First-principles data

Formula & Symmetry & Case & Method & Remark & Result & measured \\
\hline
TiMoGaC & P6_3mc, no. 186 & - & DFT (r2SCAN) & - & Ti-3d N(EF) per eV per Ti atom 0.64; Mo-4d N(EF) per eV per Mo atom 0.71; Ga-4s N(EF) per eV per Ga atom 0.009; Ga-4p N(EF) per eV per Ga atom 0.19; C-2p N(EF) per eV per C atom 0.061 & - \\
Ca2IrCu3Ge4 & P-4m2 & - & DFT (r2SCAN) & - & Ir 5d PDOS per atom integrated over occupied states 8.2; occupied Ir 5d band center relative to the Fermi level -3.09 eV; Cu 3d PDOS per atom integrated over occupied states 9.7; occupied Cu 3d band center relative to the Fermi level -3.65 eV; Ge 4s PDOS per atom integrated over occupied states 1.6; occupied Ge 4s band center relative to the Fermi level -8.95 eV & - \\
Cs3SnTe3 & C2/c, no. 15 & - & r²SCAN+rVV10 & - & mass density 4.67 g/cm³; formation energy ΔEcp relative to the most competing phases -102 meV per atom; E_coh per atom 2.97 eV/atom & Cs3SnTe3 (monoclinic): density = 4.695 g/cm³ (single crystal, 223 K, calculated from lattice parameters, X-ray) \\
ThRh2B2C & I4/mmm, no. 139 & free holes & r²SCAN + spin-orbit coupling & The undoped crystal's own electrons and holes change the coefficient by 10 μV/K or more up to 10²¹ per cm³ at 300 K, up to 10²¹ at 600 K and up to 10²¹ at 900 K, and the second set's often at heavier doping and lower temperature too. Those values, of which some even have their sign reversed, hang on the overlap, and on giving electrons and holes the same relaxation time. r2SCAN can close a real gap & S at carrier concentration 1e+18 cm⁻³ and T = 600 K -1 uV/K; S at carrier concentration 1e+19 cm⁻³ and T = 600 K -1 uV/K; S at carrier concentration 1e+20 cm⁻³ and T = 600 K -1 uV/K; S at carrier concentration 1e+21 cm⁻³ and T = 600 K -1 uV/K & - \\
disilicon dinitride oxide & Cmc2_1, no. 36 & - & DFT (r2SCAN) & - & shear modulus μ 102 GPa; Young's modulus 244 GPa & shear modulus = 90.6 GPa (polycrystal, 100% dense, ultrasonic pulse-echo overlap and resonance), Young's modulus = 230 GPa (ceramic, extrapolated to zero porosity, MgO additive, ultrasonic phase comparison) \\
Sr3PI3 & I4_132, no. 214 & - & an estimate of Ce³⁺'s light (r²SCAN+U ΔSCF and a learned potential's force constants) & - & estimated Stokes shift for trivalent cerium 0.14 eV; predicted full width at half maximum of each of the two Ce³⁺ emission sub-bands at 300 K 142 meV & - \\
La2FeAl & Cm, no. 8 & - & DFT (r2SCAN) & - & shortest Fe–Al bond length 2.47 Å; shortest La–Fe bond length 2.83 Å & - \\
orthorhombic nickel germanide & Pnma, no. 62 & -3% biaxial strain in the (001) plane & DFT (PBEsol) & - & softest optical mode frequency at q = 0 (negative if unstable) 104.7 1/cm & - \\
Fm-3m RbCl(100) on P42/nmc HfO2(001) & - & - & r²SCAN+rVV10 & - & interfacial work of separation 0.39 J/m2; shortest interfacial contact distance 2.62 Å; interfacial dipole -1.72 eV & - \\
cubic scandium(III) oxide & Ia-3, no. 206 & pair made of a Si atom occupying a Sc lattice site and a Si atom occupying a Sc lattice site & hybrid DFT (HSE06) & the host may rearrange around Si_Sc–Si_Sc(+4) & Eb (positive if bound) for Si_Sc^• + Si_Sc^• + 2 h⁺ → (Si_Sc–Si_Sc)^•••• 0.89 eV & - \\
Y2Rh3Ir & R-3m, no. 166 & - & DFT (r2SCAN) & metallic, and in good metals electrons carry most of the heat & bulk modulus divided by modulus of rigidity 2.44; vl 5.09 km s⁻¹; shear wave velocity 2.62 km s⁻¹; mean sound velocity vm 2.94 km s⁻¹; Debye temperature 336 K; minimum lattice contribution to the thermal conductivity 0.85 W/(m·K) & - \\
SrRh3Si7 & R-3c, no. 167 & - & DFT (r2SCAN) & - & DOS at the Fermi level 0.26 per eV per atom & - \\
Fm-3m HfO2(110) on Pnma GeSe(100) & - & - & r²SCAN+rVV10 with HSE06 band edges & - & ΔEv (HfO2 relative to GeSe) -2.89 eV; ΔEc (HfO2 relative to GeSe) 1.21 eV & - \\
ScZr2Au6(010) & C2/m, no. 12 & 23.0 Å film & hybrid DFT (HSE06) & doubtful: it includes the strain energy of another functional's geometry & surface energy 1.04 J/m2 & - \\
AgSbF6 & Ia-3 & F vacancy & r²SCAN with HSE06 band edges & - & ZPL of the conduction-band-to-defect transition (initial charge state +1) 2.11 eV; dFC (electron capture, initial charge state +1) 1.55 eV; average phonon energy for electron capture in charge state +1 38 meV; classical barrier for nonradiative electron capture in the +1 charge state 0.05 eV & - \\
B2 VRu & - & +1% biaxial strain in the (110) plane & hybrid DFT (HSE06) & - & density of states N(E) averaged over approximately EF ± 0.2 eV 1.172 states/eV per atom; mean carrier speed at the Fermi energy 4.014 10⁵ m/s; energy difference ΔE with respect to the unstrained lattice 1.057 meV per atom; mean in-plane stress σ∥ (positive = tensile) 2.327 GPa & - \\
ZrCuSiAs & P4/nmm, no. 129 & electron carriers & HSE06 + spin-orbit coupling & - & S at carrier concentration 1e+21 cm⁻³ and T = 300 K -2 uV/K & - \\
PbZnF6(01-12) & R-3, no. 148 & - & r²SCAN+rVV10 & - & surface EA (semi-local DFT) 7.69 eV; VBM depth below vacuum (semi-local functional) 10.23 eV & - \\
Mg8Rh2In & C2/m & - & DFT (r2SCAN) & - & bulk modulus 42 GPa & - \\
MnCoIr6 & P4/mmm, no. 123 & - & DFT (r2SCAN) & - & average interband dielectric loss factor ε″ over the 800–2500 nm band 83 & - \\
γ′-Cu3Al(100)/cubic LaPb3(110) junction & - & - & r²SCAN+rVV10 & - & interfacial work of separation 1.85 J/m2; shortest interfacial contact distance 2.66 Å; junction contact potential 1.66 eV & - \\
MgZrN2 & R-3m & holes & r²SCAN + spin-orbit coupling & - & S at carrier concentration 1e+18 cm⁻³ and T = 600 K 721 uV/K; S at carrier concentration 1e+19 cm⁻³ and T = 600 K 523 uV/K; S at carrier concentration 1e+20 cm⁻³ and T = 600 K 326 uV/K; S at carrier concentration 1e+21 cm⁻³ and T = 600 K 142 uV/K & - \\
AlTaO4 & Pbcn & - & DFT (r2SCAN) & - & average vibrational frequency of the aluminum atoms 423 1/cm; average vibrational frequency of the tantalum atoms 179 1/cm; average vibrational frequency of the oxygen atoms 499 1/cm & - \\
cubic Mg2Sn(110)/cubic Th3P4(110) junction & - & - & r²SCAN+rVV10 & - & interfacial work of separation 1.45 J/m2; shortest interfacial contact distance 2.54 Å; interfacial dipole -0.06 eV & - \\